DFT results

At the r2SCAN+rVV10, quasi-harmonic to first order, at constant pressure, with the electrons' part, if any level, ScPa in P-6m2 shows a C_P (r²SCAN, T = 300 K) of 51.0 J/(mol K).
According to r2SCAN, quasi-harmonic to first order, at constant pressure, with the electrons' part, if any, NiCo7Si16 in Fm-3m has a C_P (r²SCAN, T = 300 K) of 516 J/(mol K).
According to r2SCAN, quasi-harmonic to first order, at constant pressure, with the electrons' part, if any, RuY3O6 in R-3 has a C_P (r²SCAN, T = 300 K) of 202 J/(mol K).
According to r2SCAN, quasi-harmonic to first order, at constant pressure, with the electrons' part, if any, HfZr2N4 in Fd-3m has a C_P (r²SCAN, T = 300 K) of 135.1 J/(mol K).
At the r2SCAN, quasi-harmonic to first order, at constant pressure, with the electrons' part, if any level, Mo2EuKO8 in P-1 shows a C_P (r²SCAN, T = 300 K) of 234 J/(mol K).
According to r2SCAN, quasi-harmonic to first order, at constant pressure, with the electrons' part, if any, TaAu2 in I4/mmm has a C_P (r²SCAN, T = 300 K) of 76.2 J/(mol K).
According to r2SCAN, quasi-harmonic to first order, at constant pressure, with the electrons' part, if any, antiperovskite AlLu3C has a C_P (r²SCAN, T = 300 K) of 113.5 J/(mol K).
According to r2SCAN, quasi-harmonic to first order, at constant pressure, with the electrons' part, if any, GdGaSn2 in P4/mmm has a C_P (r²SCAN, T = 300 K) of 102.0 J/(mol K).
At the r2SCAN+rVV10, quasi-harmonic to first order, at constant pressure, with the electrons' part, if any level, trigonal Te in P3_121 shows a C_P (r²SCAN, T = 300 K) of 25.0 J/(mol K). Experiment gives it a heat capacity of 25.73 J/(mol K) (at 298 K).
At the r2SCAN, quasi-harmonic to first order, at constant pressure, with the electrons' part, if any level, cubic Laves phase Pd2Sr in Fd-3m shows a C_P (r²SCAN, T = 300 K) of 75.3 J/(mol K).
According to r2SCAN, quasi-harmonic to first order, at constant pressure, with the electrons' part, if any, BeB2S4 in I-4 has a C_P (r²SCAN, T = 300 K) of 123.2 J/(mol K).
At the r2SCAN, quasi-harmonic to first order, at constant pressure, with the electrons' part, if any level, GeSi3O8 in Immm shows a C_P (r²SCAN, T = 300 K) of 178 J/(mol K).
At the r2SCAN, quasi-harmonic to first order, at constant pressure, with the electrons' part, if any level, Al2NiSr in Cmcm shows a C_P (r²SCAN, T = 300 K) of 94.4 J/(mol K).
At the r2SCAN+rVV10, quasi-harmonic to first order, at constant pressure, with the electrons' part, if any level, AlHf2N MAX phase shows a C_P (r²SCAN, T = 300 K) of 87.2 J/(mol K).
At the r2SCAN, quasi-harmonic to first order, at constant pressure, with the electrons' part, if any level, Be2GeO4 in I-42d shows a C_P (r²SCAN, T = 300 K) of 105.7 J/(mol K).
At the r2SCAN, quasi-harmonic to first order, at constant pressure, with the electrons' part, if any level, Ni3Sc2 in Cmce shows a C_P (r²SCAN, T = 300 K) of 121.5 J/(mol K).